Simulation summary

crystal & symmetry & case & expt. & method & cell volume per atom [Å3/atom] \\
\hline
SrCa$_{3}$Rh & P$\bar{1}$ & - & - & GGA-PBEsol & 34.3 \\
anti-ThCr2Si2-type Gd$_{2}$BiO$_{2}$ & - & uniaxial strain ε = -0.5% along [001] & - & MACE-MPA-0 (machine-learned potential) & 21.1 \\
B11 TiAu & P4/nmm & - & TiAu (Pm-3m): volume = 17.23 Å³/atom (diffraction) & rev-vdW-DF2 & 16.8 \\
PtCo$_{4}$Ni$_{3}$ & Pmm2 & (010) biaxial strain, ε = +2% & - & GGA-PBEsol & 11.3 \\
YIrAl & P$\bar{6}$2m & - & - & HSE & 19.0 \\
Al$_{2}$GaBAs$_{4}$ & Pmm2 & - & - & GFN1-xTB (tight binding) & 19.8 \\
V$_{4}$MoSn & Amm2 & - & - & MACE-MPA-0 (machine-learned potential) & 15.0 \\
CsNaPtH$_{6}$ & P312 & - & - & r²SCAN & 17.0 \\
HgAl$_{2}$TeSe$_{3}$ & P1 & - & - & r²SCAN+rVV10 & 27.2 \\
VRuCoNi & Pmmm & - & - & GGA-PBEsol & 11.5 \\
ordered CdS$_{0.2}$Se$_{0.8}$ & I4/mmm & - & - & SCAN & 22.4 \\
Ba3CuIn & C2/m & - & - & r²SCAN & 43.1 \\
MgSn$_{2}$O$_{5}$ & Cmcm & - & - & r²SCAN & 13.0 \\
α-cristobalite aluminum phosphate & - & - & AlPO4 (P3121): volume = 12.86 Å³/atom (diffraction) & r²SCAN & 14.7 \\
Nb$_{5}$Ta$_{2}$ & R$\bar{3}$m & - & - & PET-OMAD-S (machine-learned potential) & 17.6 \\
Sc$_{4}$Zr$_{2}$In$_{3}$N$_{3}$ & C2/c & - & - & r²SCAN & 17.3 \\
C4H4O2 & P-1 & - & volume = 10.77 Å³/atom (226 K, diffraction) & r²SCAN+D3(BJ) & 9.8 \\
nickel iodate & P2$_{1}$ & - & - & r²SCAN+U & 14.6 \\
CaPt8P2 & C2/m & - & - & r²SCAN & 16.1 \\
Mn$_{5}$Ga & Cmmm & - & - & GGA-PBEsol & 11.1 \\
ScGaWO6 & P-31c & - & - & r²SCAN & 11.2 \\
RbCeCuSe$_{3}$ & Cmcm & - & - & r²SCAN+rVV10 & 27.5 \\
Ba$_{5}$AgZn$_{2}$ & I4/mcm & - & - & r²SCAN & 40.8 \\
BaSb$_{3}$ & P2$_{1}$/c & (001) biaxial strain, ε = -3.6% & - & HSE & 35.3 \\